First-principles data

crystal, space group, system, functional, remark, result, measured
Cu₂CdSnTe₂S₂, "I4̄2m, No. 121", randomly substituted solid solution, r2SCAN+rVV10, -, E_f -0.35 eV atom⁻¹, -
monoclinic germanium monophosphide, "C2/m, No. 12", -, r2SCAN+rVV10, -, rms displacement of Ge along the a axis at 298 K 0.118 Å; b-axis RMS displacement of Ge at 298 K 0.085 Å; Ge c-axis RMS displacement at 298 K 0.108 Å; rms displacement of P along the a axis at 298 K 0.118 Å; b-axis RMS displacement of P at 298 K 0.090 Å; P c-axis RMS displacement at 298 K 0.110 Å, -
P (elemental phosphorus), "P6₃/mmc, No. 194", -, r2SCAN+D4, -, calculated energy gap 1.27 eV, "P (black phosphorus (orthorhombic), Cmce): band gap 0.33 eV (4.4 K, scanning tunneling spectroscopy)"
BaSr₆Ca, "C2/m, No. 12", -, DFT-r2SCAN, -, elastic stiffness constant C11 14.1 GPa; elastic stiffness constant C12 10.8 GPa; elastic stiffness constant C13 9.0 GPa; elastic stiffness constant C22 21.0 GPa; elastic stiffness constant C23 3.6 GPa; elastic stiffness constant C33 22.3 GPa, -
KRbLa₂O₄, "P6̄m2, No. 187", -, DFT-r2SCAN, -, lowest zone-center optical phonon frequency (negative if imaginary) 38.31 cm-1, -
Cs₂Li₂PuS₄, "C2/m, No. 12", -, r2SCAN+rVV10, -, magnitude of the spin contribution to the plutonium magnetic moment in the presence of SOC 3.83 μB; net spin moment with SOC 3.86 μB per formula unit, -
Pr₂NiO₄, "I4/mmm, No. 139", -, r2SCAN+U and HSE06, -, ν of the strongest IR band 284 cm-1; intensity of the strongest IR band 2041 km/mol; total IR intensity 5350 km/mol; highest infrared-active longitudinal optical mode frequency 743 cm-1, -
EuNiAmSbO6, F-43m, -, r2SCAN+U, -, volume 12.4 A^3/atom, -
amorphous Al52Hf48 oxide, -, -, r2SCAN+rVV10, a learned potential made the glass, isochoric specific heat capacity from harmonic phonons at 500 K 0.463 kJ/(kg K); isochoric specific heat capacity from harmonic phonons at 600 K 0.483 kJ/(kg K), -
bilayer with BiOCl on top of WSeTe, -, -, r2SCAN+rVV10 with HSE06 band edges, "unreliable, as it has next to no gap; this method failed a lab check: barrier for holes", valence-band edge of the bottom layer above that of the top layer 3.53 eV, -
beta-tungsten monoboride, -, XPS B 1s signal, DFT-HSE06, -, binding energy relative to the Fermi level 189.00 eV, -
Ta₂RuB₂, "P4/mnc, No. 128", -, DFT-r2SCAN, -, Re εr at 633 nm wavelength 6.2; imaginary dielectric function ε2(633 nm) 22, -
SrScO, P4/nmm, -, DFT-r2SCAN, -, mass density 4.04 g/cm³; energy above the convex hull of competing phases 208 meV/atom; cohesive energy 4.82 eV atom⁻¹; density of states at the Fermi level 0.67 per eV per atom, -
GeSe₂ (germanium(IV) selenide), "Pa3̄, No. 205", in the PbSe₂ lattice, DFT-r2SCAN, -, avg. NN distance rNN 2.622 Å; average nearest-neighbor distance at the 6-coordinate Ge site 3.082 Å, -
NiPt, "P1, No. 1", -, DFT-r2SCAN, -, 3d orbital population per Ni atom (occupied states) 8.7; Ni 3d-band center vs. EF (occupied states) -2.20 eV; 5d orbital population per Pt atom (occupied states) 9.0; Pt 5d-band center vs. EF (occupied states) -3.74 eV, -
CH4, I-43m, at 1 GPa, rVV10, "doubtful: the pseudopotential, basis or grid may have caused an error", lowest zone-center optical phonon frequency (negative if imaginary) 213.6 cm-1, -
LaCoSb2, P4/nmm, "(101) surface, ending in Sb over CoSb", DFT-r2SCAN, -, γ_surf 0.79 J/m^2, -
TiAl (titanium monoaluminide), "Pnma, No. 62", -, DFT-r2SCAN, -, nearest-neighbour Ti–Al distance 2.73 Å, -
Eu₂NiMnO₆ double perovskite, -, 151Eu Mössbauer effect, DFT-r2SCAN, -, Eu isomer shift δ (vs. EuF₃) -0.1 mm/s, -
Sr₂IrO₅, "Pnma, No. 62", -, DFT-r2SCAN, -, asymptotic Curie temperature -249 K, -
sapphire (aluminum(III) oxide), -, Hf-Zr pair (Hf_Al–Zr_Al), DFT-HSE06, -, total magnetic moment in charge state +2 0 μB; total magnetic moment in charge state +1 1 μB; total magnetic moment in charge state 0 0 μB; total magnetic moment in charge state -1 1 μB; total magnetic moment in charge state -2 0 μB, -
Na4FeO3, Cc, -, r2SCAN+U, -, zz component of the Fe electric-field-gradient tensor in its principal axis system 6.64 ×10²¹ V/m²; asymmetry parameter η of the Fe EFG tensor 0.88, -
BaAl4O7, Pnma, -, DFT-r2SCAN, -, optical dielectric constant 2.79; ionic dielectric constant 10.4; refractive index n 1.67; birefringence Δn 0.005; sub-gap reflectivity R 0.063; electronic polarisability 14.5 Å³ per formula unit, -
YRh₂B₂, "I4/mmm, No. 139", -, DFT-r2SCAN, -, Re εr at 633 nm wavelength 2.5; imaginary dielectric function ε2(633 nm) 16, -
β-magnesium molybdate, -, "Mo antisite on the Mg site, 4i, frac. coords. 0.2 0 0.36, growth conditions minimizing the defect's E_form", r2SCAN with HSE06 band edges, -, formation energy in the +3 charge state with the Fermi level at the valence band maximum -5.58 eV; formation energy in the +2 charge state with the Fermi level at the valence band maximum -4.34 eV; formation energy in the +1 charge state with the Fermi level at the valence band maximum -2.12 eV; formation energy in the 0 charge state with the Fermi level at the valence band maximum 2.08 eV; formation energy in the -1 charge state with the Fermi level at the valence band maximum 6.85 eV, -
Sc₃RuAl₃Si₂, "P6̄2m, No. 189", -, DFT-r2SCAN, -, zz component of the Si electric-field-gradient tensor in its principal axis system -1.67 ×10²¹ V/m²; asymmetry parameter η of the Si EFG tensor 0.00, -
Sc₂NiSi, "Amm2, No. 38", -, DFT-r2SCAN, -, bare Drude plasma energy 3.37 eV; smallest principal Drude plasma energy ħω_p 1.39 eV; energy of the lowest plasmon mode 15.04 eV; plasmonic figure of merit −ε′/ε″ at 633 nm 0.17; solar absorptance αs (opaque) 43 %; light transmittance τv of a 10 nm layer 29 %, -
VMoNbS₆, "Cm, No. 8", -, DFT (LDA), -, D(E) averaged from about 0.2 eV below to about 0.2 eV above EF 0.428 states/eV per atom, -
BeCdSn₂As₄, "I4̄2m, No. 121", -, r2SCAN+rVV10, -, E_f -0.21 eV atom⁻¹, -
NiPdZn₂As₂, "P4̄m2, No. 115", -0.75% strain applied along the [100] axis, PBEsol+DMFT, -, maximum PM-phase persistent d-shell moment 0.038 μB; max. instantaneous d moment 0.950 μB; mass enhancement m*/m 1.102, -
PdCrIrO₆, "P3̄1c, No. 163", -, DFT-r2SCAN, -, 2p orbital population per O atom (occupied states) 4.8; O 2p-band center vs. EF (occupied states) -4.54 eV, -
SrPtGe₂, "Cmcm, No. 63", -, DFT-r2SCAN, -, "CIELAB lightness L* 72; a* value 3; b* 1; CIE 1976 a,b chroma 3", -